DFT results

| Compound | Space group | measured | Method | Computed energy band gap [eV] |
|---|---|---|---|---|
| Bi₂Te₂S | P2₁/m, No. 11 | Bi2Te2S (R-3m): band gap = 0.22 eV (polycrystal, from the Seebeck coefficient against temperature) | r2SCAN+rVV10 | 0.41 |
| Ti₂IBr₃ | Pmn2₁, No. 31 | - | HSE06 | 2.57 |